Computed values

crystal & symmetry & case & method & remark & result & experiment \\
\hline
CuHgZnGaSeS3 & P1 & bands: hse06, direction: fastest, kelvin: 300, field: 100, length: 50 & ensemble Monte Carlo (on r2SCAN's valleys corrected by HSE06) & - & peak drift velocity vp of electrons 1.74 10⁷ cm/s; applied field needed to bring electrons to 90% of their highest drift velocity 25 kV/cm; electron peak-velocity field 34 kV/cm; relative decrease in electron velocity between the peak-velocity field and twice that field 26 %; v_drift (electrons, F = 100 kV/cm) 1.05 10⁷ cm/s; average energy per electron in an electric field of 100 kV/cm 0.792 eV & - \\
Ti2NbS6 & C2/m & - & r2SCAN+rVV10 & metallic, and in good metals electrons carry most of the heat & B/G 1.93; longitudinal elastic wave velocity (vl) 4.52 km s⁻¹; transverse acoustic velocity 2.51 km s⁻¹; Debye sound velocity vD 2.79 km s⁻¹; Debye temperature θD 307 K; κ_min 0.72 W/m-K & - \\
Cu3Se2S & Cmcm & - & r²SCAN & - & mean atomic volume 18.5 Å^3/atom & - \\
HfNiGe2 & P4/nmm & - & r²SCAN & - & single-crystal elastic constant C33 194.1 GPa; single-crystal elastic constant C44 95.84 GPa; Poisson's ratio (Voigt–Reuss–Hill average) 0.267; polycrystalline longitudinal sound velocity 4.844 km s⁻¹; aggregate shear-wave velocity VS 2.732 km s⁻¹; Debye temperature ΘD from the average sound velocity 360.7 K & - \\
Ta6S & P-1 & - & PBEsol & - & Debye temperature ΘD from the average sound velocity 295.1 K & - \\
amorphous HfSiO4 & - & Nb on Si's site, mean over sites & HSE06 & this method missed its lab check; a learned potential made the glass & +1 → 0 charge transition level above the valence band top, atoms fixed in the relaxed structure of charge state +1 5.27 eV; vertical charge transition level below the CBM, charge +1 to 0 0.67 eV; 0 → +1 charge transition level above the valence band top, atoms fixed in the relaxed structure of charge state 0 2.40 eV; vertical charge transition level below the CBM, charge 0 to +1 3.54 eV; -1 → 0 charge transition level above the valence band top, atoms fixed in the relaxed structure of charge state -1 2.76 eV; vertical charge transition level below the CBM, charge -1 to 0 3.18 eV & - \\
a-Ta2O5-SiO2-HfO2 (35.2 mol% SiO2 and 23.9 mol% HfO2, balance Ta2O5) & - & - & r2SCAN+rVV10 & a learned potential made the glass; this method failed its lab check; its conductivities tend to be low & thermal conductivity (Allen-Feldman, 300 K) 0.594 W/m-K; thermal diffusivity a (T = 300 K) 0.295 mm²/s & - \\
BiNi2FeO6 & R3 & - & r2SCAN+U & - & elastic stiffness constant C11 299 GPa; elastic stiffness constant C12 139 GPa; elastic stiffness constant C13 124 GPa; elastic stiffness constant C33 252 GPa; elastic stiffness constant C44 83.5 GPa; elastic stiffness constant C14 -0.3 GPa & - \\
LaGe5 & Immm & - & r²SCAN & - & rigidity modulus 42.3 GPa; elastic modulus (E) 107 GPa; ν 0.26; crystal density 6.56 g/cc; bulk modulus under hydrostatic loading 73.5 GPa; universal anisotropy index A^U 0.32 & - \\
Fe2ZrO5 & Cmcm & at 300 K & r2SCAN+U & - & cubic anharmonic force as a percentage of the harmonic force at classical thermal displacements 15; Γ_4ph as a percentage of Γ_total for heat-carrying phonons 10; tunnelling contribution as a percentage of thermal conductivity 9 & - \\
CsTaCl3 & P63/mmc & - & r2SCAN+rVV10 & doubtful: it includes the strain energy of another functional's geometry & formation energy from the elements -1.51 eV/atom & - \\
Ba8GaGe2 & C2/m & - & r²SCAN & - & rigidity modulus 10.1 GPa; elastic modulus (E) 25.2 GPa; ν 0.25; crystal density 4.62 g/cc; bulk modulus under hydrostatic loading 16.3 GPa; universal anisotropy index A^U 0.31 & - \\
Cs2CuPdO4 & Amm2 & - & r²SCAN & - & effective hole mass parallel to a 16 mₑ; hole effective mass along b 20 mₑ; mh* (∥ c) 25 mₑ & - \\
Y3N2 & P-3m1 & - & r²SCAN & - & electrical resistivity at 300 K 28.6 micro-ohm cm & - \\
Hf2MoB6 & P6/mmm & - & r²SCAN & - & incompressibility 269 GPa & - \\
Y2MgSnC & P4/mmm & - & r²SCAN & - & centre of gravity of the occupied C 2p states with respect to the Fermi energy -2.12 eV & - \\
Ba6PdS5 & C2/m & - & r2SCAN+rVV10 & - & effective electron mass at 5° to the [10−1] direction 1.2 mₑ; effective electron mass at 5° to the [101] direction 1.5 mₑ; electron m* (∥ b) 2.2 mₑ & - \\
Cu3NbSe3S & R3m & calculated at 600 K & r²SCAN & - & cubic anharmonic force as a percentage of the harmonic force at classical thermal displacements 26; Γ_4ph as a percentage of Γ_total for heat-carrying phonons 20; tunnelling contribution as a percentage of thermal conductivity 4 & - \\
SrRhGeSi2 & I4mm & neutral V_{Ge} center, 25-atom supercell, elemental reference states & HSE06 & doubtful: it includes the strain energy of another functional's geometry & defect formation enthalpy ΔHf 1.54 eV & - \\
HgGa2SiSb4 & I-42m & - & r2SCAN+rVV10 & - & incompressibility 55 GPa & - \\
Cu2InGaTe2Se2 & C2 & Si_{Ga} center & HSE06 & - & (0/+) thermodynamic transition level above the valence band edge 0.97 eV; (0/+) thermodynamic transition level below the conduction band edge 0.00 eV & - \\
Ni5ZnS & P4/mmm & - & r²SCAN & - & (ρλ)_max (worst transport axis) 32.8 ×10⁻¹⁶ Ω m² & - \\
TaFeRuPt & Pmmm & - & r²SCAN & - & incompressibility 250 GPa & - \\
Zn2Fe3RhO8 & R-3m & - & r2SCAN+U & - & total magnetic moment per atom 0.00 μ_B/atom & - \\
Sr2Pd(OH)8 & P21/c & - & r²SCAN & - & principal component of the electric field gradient at the strontium site -6.27 ×10²¹ V/m²; asymmetry parameter η of the Sr EFG tensor 0.73; magnitude of CQ(Sr) 46.2 MHz; highest Sr NQR frequency 7.36 MHz & - \\
CaGaI3 & C2/m & - & r2SCAN+rVV10 & - & energy above hull (E_hull) 80 meV atom⁻¹; cohesive energy (E_coh) 3.11 eV/atom; crystal density 4.14 g/cc; energy of formation including the spin-orbit interaction -1.170 eV/atom & - \\
Pd3Au8 & C2/m & Ag_{Au} center (site 3 of 4), 1 in every 24 substituted & r²SCAN & - & mean density of states in a window of roughly ±0.4 eV centred on EF 0.292 states/eV per atom & - \\
CaPb2SnSe4 & P2/m & - & r2SCAN+rVV10 & - & electron occupation of the 6s subshell per lead atom 2.0; occupied Pb 6s band center relative to the valence band maximum -8.09 eV; electron occupation of the 6p subshell per lead atom 1.6; electron occupation of the 5s subshell per tin atom 1.9; occupied Sn 5s band center relative to the valence band maximum -6.10 eV; electron occupation of the 5p subshell per tin atom 1.7 & - \\
Sr6N2Te3 & R-3c & - & r2SCAN+rVV10 & - & average self-force constant of Sr 84 N/m; average self-force constant of N 102 N/m; average self-force constant of Te 63 N/m & - \\
mcconnellite (CuCrO2) & - & - & PBE+D3 & - & isotropic shear modulus 51.2 GPa; tensile modulus (isotropic) 138 GPa; polycrystalline Poisson's ratio ν 0.351; single-crystal elastic constant C11 193 GPa; single-crystal elastic constant C12 75.0 GPa; single-crystal elastic constant C13 144 GPa & C11 = 242 GPa (experimental value quoted from Aktas et al.) \\
BaSrCa2Rh & P4/mmm & - & r²SCAN & - & principal component of the electric field gradient at the strontium site -8.61 ×10²¹ V/m²; asymmetry parameter η of the Sr EFG tensor 0.00; magnitude of CQ(Sr) 63.5 MHz; highest Sr NQR frequency 10.6 MHz; principal component of the electric field gradient at the calcium site -4.12 ×10²¹ V/m² & - \\
CsTl2CrCl6 & P21/c & - & r2SCAN+U+rVV10 & - & mean atoms-in-molecules (AIM) charge on Cs 0.88 e; mean atoms-in-molecules (AIM) charge on Tl 0.74 e; mean atoms-in-molecules (AIM) charge on Cr 1.67 e; mean atoms-in-molecules (AIM) charge on Cl -0.67 e & - \\